We ran r2SCAN+rVV10 on EuTe in F-43m and found that its calculated smallest direct gap is 0.66 eV.

When BrClO4 in P2_1 is calculated with r2SCAN+D4, the calculated smallest direct gap is 3.16 eV.

When Na5Ag2Cl7 in I4/mmm is calculated with HSE06 hybrid DFT, the calculated smallest direct gap is 5.00 eV.

We ran r2SCAN+D4 on β-oxalic acid and found that its calculated smallest direct gap is 3.92 eV.

When Na2MgBeF6 in Fm-3m is calculated with DFT (PBE), the calculated smallest direct gap is 6.52 eV.

When Cs3(HF2)2I in Amm2 is calculated with HSE06 hybrid DFT, the calculated smallest direct gap is 4.55 eV.

We ran HSE06 hybrid DFT on K4PbO3 in P-1 and found that its calculated smallest direct gap is 3.29 eV.

We ran HSE06 hybrid DFT on Tl4SnS3 in Cc and found that its calculated smallest direct gap is 1.52 eV.

We ran HSE06 hybrid DFT on Cs2NaAlF6 in P-6m2 and found that its calculated smallest direct gap is 7.32 eV.

When RbTl2GaF6 in Fm-3m is calculated with HSE06 hybrid DFT, the calculated smallest direct gap is 5.97 eV.

When Lu3(PO4)F6 in C222 is calculated with HSE06 hybrid DFT, the calculated smallest direct gap is 7.48 eV.

When IrAsTe in Pmn2_1 is calculated with HSE06 hybrid DFT, the calculated smallest direct gap is 1.88 eV.

We ran HSE06 hybrid DFT on LiBa4N2F3 in C2/m and found that its calculated smallest direct gap is 2.44 eV.

In the lab, SrZn2N2 (P-3m1) shows a band gap of 1.6 eV (powder). We ran HSE06 hybrid DFT on SrZn2N2 in P-3m1 and found that its calculated smallest direct gap is 1.66 eV.

We ran r2SCAN meta-GGA on Lu2CuAlO5 in P-6m2 and found that its calculated smallest direct gap is 3.27 eV.

When CsPbSb in Imm2 is calculated with HSE06 hybrid DFT, the calculated smallest direct gap is 1.09 eV.